Calculated properties

Q: What does r²SCAN+D3(BJ)-ATM+SOC give for Mg2Cd3SeTe4 [#119] (under 1 GPa)?
A: The volume is 31.8 Å³ per atom.

Q: What does r²SCAN+rVV10 give for GdSb11As12Te36 [#8] (remark: the magnetic order is undecided)?
A: The net moment is 0.12 μB per atom.

Q: What does G0W0 from r²SCAN give for PtIr2V3 [#123] (start: r²SCAN)?
A: The lifetime of electrons at 2 eV by G0W0 is 3.7 fs, the inelastic mean free path of electrons at 2 eV by G0W0 is 1.0 nm, the lifetime of holes at 2 eV by G0W0 is 6.0 fs, the inelastic mean free path of holes at 2 eV by G0W0 is 2.6 nm and the inelastic mean free path of electrons at 5 eV by G0W0 is 0.9 nm.

Task: estimate the r²SCAN+rVV10 result for MgSmCsCl6 [#149] (remark: 4f levels left out).
Answer: energy above hull 65 meV/atom and density 2.85 g/cm³

Q: What does DFT (r2SCAN) give for Ga2PdMgLa [#44]?
A: The mean Bader charge (La) is 1.52 e, the mean Bader charge (Mg) is 1.49 e, the mean Bader charge (Pd) is -1.54 e and the mean Bader charge (Ga) is -0.74 e.

Task: estimate the GW (G0W0 from r²SCAN) result for AlBrF4 [#14].
Answer: calculated band gap 6.30 eV

Q: What does DFT (r2SCAN) give for the (110) surface of chalcopyrite zinc tin arsenide [#122]?
A: The surface energy is 0.67 J/m².

Task: estimate the r²SCAN+rVV10 result for ZnLaFrTe3 [#63].
Answer: energy above hull 0.0 meV/atom, density 5.73 g/cm³ and formation energy with spin-orbit coupling -1.327 eV/atom

Task: estimate the DFT (r2SCAN) result for USrBa2O6 [#14].
Answer: field gradient Vzz (Ba) -8.33 ×10²¹ V/m², field gradient's asymmetry (Ba) 0.09, quadrupole coupling size (Ba) 47.5 MHz, highest NQR line (Ba) 23.8 MHz, field gradient Vzz (Sr) 1.69 ×10²¹ V/m² and field gradient's asymmetry (Sr) 0.28

Task: estimate the r²SCAN + spin-orbit coupling result for safflorite (cobalt diarsenide) [#58] (remark: The undoped crystal's own electrons and holes change the coefficient by 10 μV/K or more up to 10²¹ per cm³ at 300 K, up to 10²¹ at 600 K and up to 10²¹ at 900 K, and the second set's often at heavier doping and lower temperature too. Those values, of which some even have their sign reversed, hang on the overlap, and on giving electrons and holes the same relaxation time. r2SCAN can close a real gap. HSE06 gives these bands no gap).
Answer: undoped Seebeck coefficient (300 K) -8 μV/K, undoped Seebeck coefficient (600 K) -15 μV/K and undoped Seebeck coefficient (900 K) -23 μV/K

Task: estimate the DFT (r2SCAN) result for Ca2Ag4Zn3Ga [P-4m2].
Answer: states at the Fermi level per eV per atom of its element (Ca 3d) 0.61, states at the Fermi level per eV per atom of its element (Ag 4d) 0.051, states at the Fermi level per eV per atom of its element (Zn 3d) 0.007, states at the Fermi level per eV per atom of its element (Ga 4s) 0.048 and states at the Fermi level per eV per atom of its element (Ga 4p) 0.82

Q: What does r²SCAN+rVV10 give for ZrSnSe4 [Cmc21]?
A: The energy of formation is -0.96 eV per atom.

Q: What does r²SCAN with HSE06 band edges give for the Sn_As defect in Cd2SiAs4 [#62] (Wyckoff 4c, x = 0.11, y = 0.25, z = 0.43, in the chemical potential limit that most favors the defect)?
A: The formation energy with Fermi level in mid gap is 0.70 eV.

Task: estimate the DFT (r2SCAN) result for β-iron monoboride [#62].
Answer: nearest neighbours (B–B) 1.78 Å and nearest neighbours (Fe–B) 2.14 Å

Task: estimate the vdW-DF3-opt2 result for AuTiHf [#129].
Answer: density of states within about 0.2 eV of the Fermi level 0.437 states/eV per atom

Q: What does r²SCAN+U give for VTi3O8 [#21]?
A: The shear modulus is 52 GPa.

Q: What does r²SCAN+rVV10 give for SiTeS [#14]?
A: The percent change of axes for 1 percent of volume (a) is 0.49, the percent change of axes for 1 percent of volume (b) is 0.29 and the percent change of axes for 1 percent of volume (c) is 0.21.

Q: What does PBEsol+D3(BJ) give for Cd3MgS4 [#215] (remark: doubtful: it includes the strain energy of another functional's geometry)?
A: The energy of formation is -0.90 eV per atom.

Task: estimate the GFN1-xTB (tight binding) result for Sn7Ge6PbSi2 [#6].
Answer: volume 28.6 Å³ per atom

Task: estimate the DFT (r2SCAN) result for a slab model of the (100) surface of Ni2Hf2Mg (ca. 7 Å thick, in the ordered crystal's own setting, outermost Hf sites occupied by Ti) (remark: doubtful).
Answer: work function 3.96 eV

Q: What does r²SCAN + spin-orbit coupling give for free carriers (electrons) in LiNH3I [#36]?
A: The highest power factor over relaxation time (300 K) is 2.6 ×10¹⁰ W/(m K² s), the highest power factor over relaxation time (600 K) is 7.1 ×10¹⁰ W/(m K² s) and the highest power factor over relaxation time (900 K) is 13 ×10¹⁰ W/(m K² s).

Q: What does DFT (r2SCAN) give for Sr3Ag2Au3 [Cmcm]?
A: The states at Fermi level with spin-orbit coupling is 0.29 per eV per atom.

Q: What does DFT (r2SCAN) give for SnPd3Mg3 [#65]?
A: The interband ε2 (0.5 eV) is 85, the interband ε2 (0.75 eV) is 42, the interband ε2 (1 eV) is 28, the interband ε2 (1.25 eV) is 21, the interband ε2 (1.5 eV) is 14 and the interband ε2 (2 eV) is 7.5.

Task: estimate the r²SCAN+U result for MnRb2O3 [#63] (at 300 kelvin).
Answer: median speed (heat carriers along the best direction) 3.6 km/s and median lifetime (heat carriers along the best direction) 0.72 ps

Task: estimate the GW (G0W0 from r²SCAN) result for Al8P3As4Sb [Pm].
Answer: calculated band gap 1.51 eV

Task: estimate the HSE06+BSE result for ScK2Cl5 [#123].
Answer: binding energy of the lowest direct exciton 1.682 eV, energy of the lowest bright exciton 3.455 eV and refractive index at 589 nm with excitons 1.806

Q: What does hybrid DFT (HSE06) give for stannite Cu2ZnGeS4 [I-42m] (+1.6% uniaxial strain along [001])?
A: The lattice constant a is 5.277 Å, the lattice constant c is 10.90 Å, the density is 4.301 g/cm³, the mean distance to the nearest neighbour is 2.278 Å, the shortest distance from S to its first shell of neighbours is 2.245 Å and the longest distance from S to its first shell of neighbours is 2.366 Å.
Experiment gives unstrained Cu2ZnGeS4 (I-42m) a = 5.34 Å. Experiment gives unstrained Cu2ZnGeS4 (stannite, I-42m) a density of 4.354 g/cm³ (300 K, X-ray).

Q: What does BLYP give for Ag4Rh [#87] (+2.4% [001] uniaxial strain, lateral dimensions fixed)?
A: The density of states within about 0.2 eV of the Fermi level is 0.528 states/eV per atom, the energy relative to the unstrained cell is 3.849 meV/atom and the uniaxial stress, positive in tension is 2.526 GPa.

Q: What does DFT (r2SCAN) give for Ga2ZnCo6V3 [#71]?
A: The mean distance from Zn to its 8 nearest neighbours is 2.477 Å.

Task: estimate the DFT (r2SCAN) result for ScPtSi2 [Cmcm].
Answer: field gradient Vzz (Sc) 2.01 ×10²¹ V/m², field gradient's asymmetry (Sc) 0.06, quadrupole coupling size (Sc) 10.7 MHz and highest NQR line (Sc) 2.29 MHz

Task: estimate the DFT (r2SCAN) result for GaPd2La6 [#71].
Answer: electrons per atom (filled shells, La 5d) 2.2, band centre from the Fermi level (filled shells, La 5d) -1.49 eV, electrons per atom (filled shells, La 4f) 0.1, band centre from the Fermi level (filled shells, La 4f) -1.51 eV, electrons per atom (filled shells, Pd 4d) 9.1 and band centre from the Fermi level (filled shells, Pd 4d) -3.68 eV

Task: estimate the r²SCAN with HSE06 band edges result for the S_P defect in AgSrP [#194].
Answer: transition level above valence band (+1/0) 0.89 eV and transition level below conduction band (+1/0) 0.00 eV